Computed values

DFT-r2SCAN predicts that Ca₂CuPdN₂ in Pmmm has a theoretical E_g of 0.0 eV.
DFT-r2SCAN predicts that the (100) surface of ScPdGa in Pnma (ending in Sc over Ga) has a vacuum work function of 2.9 eV.
SevenNet-0 (machine-learned potential) gives MgHgF4 in P4/mmm a lowest zone-centre optic mode frequency (negative when imaginary) of -100.0 cm⁻¹.
HSE06 + spin-orbit coupling gives conduction electrons in Sr₂ZnP₂ in Cmc2₁ a (S²σ/τ)_max at room temperature of 6.3 ×10¹⁰ W/(m K² s), a (S²σ/τ)_max at T = 600 K of 18 ×10¹⁰ W/(m K² s) and a (S²σ/τ)_max at T = 900 K of 33 ×10¹⁰ W/(m K² s).
DFT-r2SCAN gives Y6Ag5Ge in Cmmm a V_zz(Ge) of -0.49 ×10²¹ V/m², an asymmetry parameter η of the Ge EFG tensor of 0.18, a modulus of the germanium nuclear quadrupole coupling e²Qq/h of 2.30 MHz and a max. NQR freq. (Ge) of 0.383 MHz.
r2SCANh gives SbF₃ in Ama2 a volume of 16 Å³ per atom. In experiments on SbF3 (Ama2), the volume is 16.76 Å³/atom (diffraction).
DFT-r2SCAN gives a (110)-oriented surface of La₅Au₂ in C2/c (La termination above Au) a direction-averaged surface stress (tensile positive) of 0.8 N/m.
r2SCAN+rVV10 gives PdGeSeS₂ in C2/m (at 300 K) a median free path of the heat carriers of 54 nm, a median group velocity of heat-carrying phonons of 2.3 km/s and a median τ_ph (heat carriers) of 19 ps.
r2SCAN+rVV10 predicts that Sr6P3N in R-3 (at 300 K) has a frequency below which phonons contribute 50% of κ_L in 100 nm grains of 42 cm⁻¹ and a frequency below which phonons contribute 90% of κ_L in 100 nm grains of 104 cm⁻¹.
r2SCAN+rVV10 predicts that P42/mnm MgF2(100) on R-3m BaGeF6(11-20) has an interfacial work of separation of 0.404 J/m2, a smallest cross-interface atomic separation of 2.00 angstrom and an interface dipole potential of 0.983 eV.
r2SCAN+rVV10 predicts that PrCuS2 in P21/c (remark: 4f moments left out) has a magnetic moment per atom of 0.0 μB/atom.
DFT-HSE06 gives ScGa(BO₃)₂ in R3̄ (temperature: 300) a κ_ph at room temperature along the most thermally conductive direction, from the BTE at the HSE06 level of 14.22 W/(m K), a directionally averaged lattice thermal conductivity κ_L of the isotopically pure crystal at room temperature from the HSE06 phonon BTE of 13.78 W/(m K), a four-phonon scattering fraction for heat-carrying phonons at room temperature (BTE, HSE06) of 3.0 %, a Λ_50 at room temperature (phonon BTE, HSE06) of 37.1 nm, a lattice thermal conductivity κ_a at room temperature (Boltzmann transport, HSE06 hybrid functional) of 14.22 W/(m K) and a phononic thermal conductivity κ_ph parallel to the crystallographic b axis at room temperature from the BTE at the HSE06 level of 14.22 W/(m K).
DFT-r2SCAN predicts that FeAgZn₂ in P4/mmm has a spectral position of the reflectivity minimum of 390 nm and a reflectance at the dip of 45 %.
r2SCAN with HSE06 band edges gives the Al_{Mg} defect in Sr₂MgWO₆ in I4/m (in the growth that favours it most) (remark: further charges may be stable) a formation energy (E_F = E_g/2) of -1.28 eV.
r2SCAN with HSE06 band edges gives largely disordered Al₃Pt/a-Al₂O₃ (remark: a learned potential made the glass; doubtful) a Φ_Bp of 4.644 eV.
r2SCAN with HSE06 band edges predicts that Mg on Ga's site in ZnGa2S4 in P-42m (in the growth that favours it most) (remark: further charges may be stable) has a defect formation energy ΔH_D,q (q = 0, E_F = E_V) of 1.44 eV and a defect formation energy ΔH_D,q (q = -1, E_F = E_V) of 2.12 eV.
DFT-r2SCAN gives cobalt-iron-tantalum-boron glass (67 at.% Co, 11 at.% Fe, 10 at.% Ta and 12 at.% B) (remark: a learned potential made the glass; some cells are partly ordered) a mass density (ρ) of 9.77 g/cm^3.
PET-OMat-S (machine-learned potential) gives TiPt5P in P4/mmm a lowest zone-centre optic mode frequency (negative when imaginary) of 72.83 cm⁻¹.
B3LYP predicts that Ti₂InC in P6₃/mmc has a unit cell dimension a of 3.153 angstrom and a lattice parameter c of 14.224 angstrom. Experiment gives Ti2InC (P63/mmc) a = 3.134, c = 14.077 Å (polycrystal, X-ray diffraction).
DFT-HSE06 predicts that SrCaZn₂Sn₂ in P3m1 (remark: doubtful: it relaxed to a cell whose proportions differ from the given one's by over 8%) has an electronic density of states near the Fermi level (within about 0.2 eV) of 0.092 states/eV per atom.
DFT-HSE06 predicts that BiCuOSe in P4/nmm has a HSE06 hole complexity factor of 6.8, a HSE06 hole effective mass along the lightest direction of 0.62 m_0, a largest eigenvalue of the HSE06 hole effective mass tensor of 1.40 m_0, a smallest HSE06-calculated vertical energy distance from the hole band to the next band near the VB edge of 0.20 eV, an assured hole complexity factor calculated with the HSE06 hybrid functional of 1.3 and an assured DOS mass m_d* for holes from HSE06 of 0.97 m_0.
r2SCAN+rVV10 predicts that Mo₃Ga(100) [Pm3̄n] covered by Na(110) [Im3̄m] has an interfacial work of separation of 1.66 J/m2, a smallest cross-interface atomic separation of 3.11 angstrom and a contact potential difference (CPD) of -1.81 eV.
r2SCAN+rVV10 gives C9H21P in P-1 a mean Bader atomic volume of carbon of 9.5 Å³, a mean Bader atomic volume of hydrogen of 6.8 Å³ and a mean Bader atomic volume of phosphorus of 18.1 Å³.
HSEsol predicts that Mg₂CdSe₃ in Cc (remark: without LO-TO splitting) has an ω_max(Γ) of 301 cm⁻¹.
DFT-r2SCAN predicts that K₂CuVTe₄ in Fddd (temperature: 300, carriers: electrons, doping: 19) has a μ_e (AMSET, 300 K, second-best axis) of 5 cm²/(V s), a polar optical phonon (POP) fraction of intrinsic electron scattering at room temperature of 100 %, a Fröhlich scattering rate for electrons in the pristine material at room temperature of 130.6 per ps, an AMSET-calculated mobility at room temperature for an electron concentration of 10¹⁹ cm⁻³ of 12 cm²/(V s), an AMSET n-type conductivity at room temperature for n = 10¹⁹ cm⁻³ of 19 S/cm and an AMSET power factor at room temperature and optimal electron doping along the most favourable axis of 37.2 μW/(cm K²).
DFT (LDA) gives Ag₂CaSrCl₆ in R3 a volume of 25 Å³ per atom.
PET-OMat-S (machine-learned potential) predicts that Hf2CoRh in P4/mmm has an elastic stiffness coefficient c44 of 52.72 GPa, a Poisson's ratio (Hill) of 0.370, a longitudinal wave speed c_L in a polycrystal of 4.147 km/s, an isotropic aggregate V_S of 1.886 km/s and a Θ_D (elastic) of 248.4 K.
N12 gives PdCu₃ in I4/mmm (remark: without LO-TO splitting) an ω_max(Γ) of 232 cm⁻¹.
r2SCAN+rVV10 predicts that MnGa₁₁Se₃₀ in P1 has a shear modulus μ of 14 GPa and an elastic modulus (E) of 35 GPa.
DFT-r2SCAN gives Y₄AsPS₂ in P2/m a hyperbolic spectral bandwidth Δ(ħω) of 0.00 eV and a mean interband ε″ (800–2500 nm) of 1.8.
DFT (LDA) predicts that ZrRhPdAl in F-43m has an electronic density of states near the Fermi level (within about 0.2 eV) of 0.672 states/eV per atom and a ⟨v_F⟩ of 3.971 10⁵ m/s.
DFT-r2SCAN gives Zr₂Nb₂Zn in R3̄m a volume of 19 Å³ per atom.